compound, symmetry, case, lab value, method, remark, result
pyrochlore Bi2Sn2O7, Fd-3m, +2% biaxial strain in the (110) plane, -, r2SCAN+D3(BJ), -, "calculated direct gap Eg,dir 3.370 eV"
Y15NiSe16S16, P1, -, -, HSE06, -, calculated bandgap 0.83 eV
TeSeO4, Cc, -, -, HSE06, -, calculated Eg (direct) 4.31 eV; calculated band gap with SOC 4.04 eV; calculated minimum vertical band gap in the presence of SOC 4.18 eV
Na4Pa3NpN8, R-3m, -, -, r2SCAN shifted to the HSE06 gap, -, "calculated blueshift of the absorption onset from the bandgap 0.20 eV; energy at which direct absorption first reaches 10 per micrometre 3.39 eV; linear absorption coefficient (direct transitions, 589 nm) 0.00 per μm; ideal solar conversion efficiency of a 0.5 micron thick PV cell without phonon-assisted absorption 10.9 %"
Mo3Al2Si4, C2, -, -, r2SCAN, -, nearest-neighbour Mo–Si distance 2.52 angstrom; shortest Si–Si bond length 2.54 angstrom; nearest-neighbour Al–Si distance 2.55 angstrom
cubic GaAs, -, hydrogen–silicon complex (H_i–Si_Ga), -, HSE06, -, association energy (energy released on pairing) for Fermi energy at the valence band edge -0.28 eV; association energy (energy released on pairing) for Fermi energy at mid-gap 0.59 eV; association energy (energy released on pairing) for Fermi energy at the conduction band edge 1.05 eV; association energy (energy released on pairing) for neutral defects 1.93 eV
Pt9Al2Ga, P-3m1, -, -, r2SCAN+rVV10, doubtful: it includes the strain energy of another functional's geometry, formation enthalpy -0.64 eV per atom
GeO2, Pna21, -, -, AM05, -, lowest q = 0 optical phonon frequency ν_opt (minus sign if imaginary) 83.23 cm⁻¹
Ca3Au2Al4, C2/m, -, -, r2SCAN, -, Ca 3d projected DOS at the Fermi level (states/eV per Ca atom) 0.43; Au 5d projected DOS at the Fermi level (states/eV per Au atom) 0.086; Al 3p projected DOS at the Fermi level (states/eV per Al atom) 0.58
Ba13LaAcSn13O42, P1, -, -, PBEsol, -, volumetric mass density 7.19 g cm⁻³; E_hull (compound itself excluded from the hull) 24 meV atom⁻¹
FrSbO3, R-3, -, -, r2SCAN+rVV10, -, hull distance 0.0 meV atom⁻¹; volumetric mass density 6.07 g cm⁻³; DFT+SOC formation energy -1.723 eV per atom
ZnBr2·2H2O, Immm, -, -, r2SCAN+rVV10, -, Zn 3d electron count per atom (filled states) 10; mean energy of the filled zinc 3d states measured from the valence band edge -4.77 eV; O 2p electron count per atom (filled states) 5.1; mean energy of the filled oxygen 2p states measured from the valence band edge -4.19 eV; H 1s electron count per atom (filled states) 0.4; mean energy of the filled hydrogen 1s states measured from the valence band edge -6.98 eV
C6H4Cl2CuN2, P21/c, -, -, r2SCAN+rVV10, -, electron effective mass at 3° from the c axis 3.7 m0; CB effective mass me* at 3° from the a* direction 8.4 m0
AgSb2, P-3m1, -, -, r2SCAN+rVV10, -, calculated band gap with SOC 0.00 eV
C10H12N2O8S2, P-1, at 1.5 GPa, -, r2SCAN+D3(BJ), without LO-TO splitting, highest optical phonon frequency at Γ 3293 cm⁻¹
ZnV2O2F8, P-1, -, -, r2SCAN+rVV10, -, elastic stiffness constant C45 3.1 GPa; elastic stiffness constant C46 4.9 GPa; elastic stiffness constant C56 5.2 GPa
Han purple (BaCuSi2O6), I4/mmm, -, -, r2SCAN, -, hull distance 7 meV atom⁻¹; cohesive energy 5.92 eV per atom; volumetric mass density 4.22 g cm⁻³
TiCo2Cu, P4/mmm, -, -, r2SCAN, doubtful, atomic volume 11.7 Å^3/atom
Sr2BiSb2, Immm, antimony-121 Mössbauer spectra, -, r2SCAN+rVV10, -, chemical isomer shift of antimony with respect to InSb -0.52 mm/s; eQV_zz(Sb) -14.45 mm/s; electric field gradient Vzz at Sb 33.0 ×10²¹ V/m²; Sb-site field-gradient asymmetry parameter 0.90
Hf3C2Sb, P63/mmc, "neutral antimony antisite on the hafnium site (Sb_Hf) (3-fold site), 48-atom cell, from the pure elements", -, BLYP, doubtful: it includes the strain energy of another functional's geometry, E_form 5.33 eV
Ca5MgGa6, Immm, -, -, r2SCAN, -, DOS at EF 0.31 per eV per atom
a-Be0.6Nb0.4O1.6/GaN, -, -, -, r2SCAN, a learned potential made the glass, gate dielectric density 3.316 g cm⁻³; electronic dielectric constant of the gate insulator 3.282
KCl(100)/InTaO4(010) heterointerface, -, -, -, r2SCAN+rVV10 with HSE06 band edges, -, barrier height for holes going from the film to the substrate -0.633 eV; barrier height for electrons going from the substrate to the film 0.601 eV
SrAgGe2, Pnma, -, -, r2SCAN, -, interband contribution to ε2 at 0.5 eV 20; interband contribution to ε2 at 0.75 eV 17; interband contribution to ε2 at 1 eV 13; interband contribution to ε2 at 1.25 eV 13; interband contribution to ε2 at 1.5 eV 16; interband contribution to ε2 at 2 eV 13
lambda-LaBO3, -, conduction-band electrons, -, r2SCAN + SOC, "The electrons are so heavy that they may hop rather than move in bands, which the calculation assumes", peak relaxation-time-normalized power factor at 300 K 5.7 ×10¹⁰ W/(m K² s); peak relaxation-time-normalized power factor at 600 K 4.9 ×10¹⁰ W/(m K² s); peak relaxation-time-normalized power factor at 900 K 4.0 ×10¹⁰ W/(m K² s)
CoGa3, P42/mnm, at 300 K, -, r2SCAN, "metallic, and in good metals electrons carry most of the heat; the lattice part leaves out scattering by electrons, so may be too high", Wiedemann–Franz electronic thermal conductivity at 300 K 10 W m⁻¹ K⁻¹; lattice thermal conductivity κL in the a direction 2.3 W m⁻¹ K⁻¹; κL along b 2.3 W m⁻¹ K⁻¹; lattice thermal conductivity along the c axis 1.5 W m⁻¹ K⁻¹
Mo2O, I41/amd, -, -, r2SCAN, -, rms group velocity of electrons at the Fermi energy 4.26 10⁵ m/s; a-axis plasma frequency 5.25 eV; plasma frequency ωp along b 5.25 eV; Drude plasma frequency for E ∥ c 3.86 eV
VP2, C2/m, -, -, r2SCAN + SOC, "The undoped crystal's own electrons and holes change the coefficient by 10 μV/K or more up to 10²¹ per cm³ at 300 K, up to 10²¹ at 600 K and up to 10²¹ at 900 K, and the second set's often at heavier doping and lower temperature too. Those values, of which some even have their sign reversed, hang on the overlap, and on giving electrons and holes the same relaxation time. r2SCAN can close a real gap. HSE06 gives these bands no gap", carrier concentration n = p in the undoped material at 300 K 2.4e+20 cm^-3; carrier concentration n = p in the undoped material at 600 K 3.6e+20 cm^-3; carrier concentration n = p in the undoped material at 900 K 5.5e+20 cm^-3
Rb2S2, P-62m, "Rb vacancy, site 3g at 0.64 0 0.5, in the growth that favours it most", -, r2SCAN+rVV10 with HSE06 band edges, further charges may be stable, formation energy E_f of the defect with charge 0 for a Fermi level at the top of the valence band 0.68 eV; formation energy E_f of the defect with charge -1 for a Fermi level at the top of the valence band 2.10 eV
V3Pd13, Amm2, -, -, r2SCAN, -, V 3d projected DOS at the Fermi level (states/eV per V atom) 1.42; Pd 4d projected DOS at the Fermi level (states/eV per Pd atom) 0.47
NbW2Au3, P4/mmm, -, -, r2SCAN+SOC, -, DOS within ~0.2 eV of EF 0.796 states/eV per atom
rutile MgF2, P42/mnm, -, "shear modulus = 54.7 GPa (298 K, ultrasonic pulse superposition), Young's modulus = 114.37 GPa (ceramic, Irtran 1, hot-pressed), Poisson's ratio = 0.269, density = 3.177 g/cm³ (sellaite, X-ray), bulk modulus = 102 GPa (298 K)", r2SCAN, -, modulus of elasticity in shear 55.1 GPa; tensile modulus 141 GPa; Poisson's coefficient ν 0.28; volumetric mass density 3.18 g cm⁻³; bulk modulus under hydrostatic loading 105 GPa; universal elastic anisotropy index 1.2